Formula, Symmetry, Functional, Result, measured
Cs4HfIn4SiP8, I222, GGA-PBEsol, calculated Eg (direct) 1.71 eV, -
lithium magnesium aluminum fluoride LiMg2AlF8, P-42_1m, HSE06 hybrid DFT, calculated Eg (direct) 8.74 eV, -
gadolinium aluminum chloride GdAlCl6, C2, HSE06 hybrid DFT, calculated Eg (direct) 5.66 eV, -
bismuth selenide Bi2Se3, R-3m, HSE06+D3, calculated Eg (direct) 0.58 eV; D_calc 7.98 g/cm^3; energy relative to competing phases -63 meV/atom, "band gap = 0.27 eV (tetradymite, 298 K), density = 7.51 g/cm³ (tetradymite)"
barium lanthanum indium selenide Ba2LaInSe4, P2/m, r2SCAN+rVV10, calculated Eg (direct) 0.85 eV, -
cesium indium bromide Cs3InBr6, P4_2/m, HSE06 hybrid DFT, calculated Eg (direct) 3.91 eV; calculated band gap in the presence of spin-orbit coupling 3.79 eV, -
Sb2Se2S, R-3m, HSE06 hybrid DFT, calculated Eg (direct) 0.16 eV; calculated band gap in the presence of spin-orbit coupling 0.00 eV, "Sb2Se2S (alloy, Pnma): band gap = 1.25 eV (nanostructure, optical absorption)"
iron tantalum molybdenum oxide Fe3Ta2Mo2O12, P1, r2SCAN+U, calculated Eg (direct) 1.28 eV, -